{"formula": "CoYGe", "sg": "P4/nmm, #129", "case": "double counting: fixed, bands: pbesol, kelvin: 600", "xc": "PBEsol+DMFT at 600 K with a fixed double counting, paramagnetic", "DMFT spectral gap in the paramagnetic state [eV]": 0.0, "DMFT quasiparticle mass enhancement m*/mb": 1.80, "coefficient of the T-linear electronic heat capacity per formula unit in DMFT [mJ/(mol K²)]": 15.9, "maximum single-axis long-lived local moment of the paramagnetic phase from DMFT [μB]": 0.51, "largest unscreened (instantaneous) local moment along one axis within DMFT [μB]": 1.49, "expt.": "CoYGe (Pnma): band gap 0 eV (a metal, no gap), Sommerfeld coefficient 6.6 mJ/(mol K²) (below 10 K, from the specific heat, on a single crystal)"}
{"formula": "Ta2Bi4O11", "sg": "P-1, #2", "xc": "a learned potential, harmonic, on a structure that the potential relaxed and DFT didn't", "upper-to-lower edge frequency ratio of the lowest phonon band gap (machine-learning potential, 1 if no gap)": 1, "vibrational zero-point energy calculated with a machine learning force field [meV atom⁻¹]": 55.5, "vibrational entropy at 298 K by a learned potential [J/(mol K)]": 437, "expt.": "Ta2Bi4O11 (phase not stated): standard entropy 449.6 J/(mol K) (298.15 K, low-temperature heat capacity)"}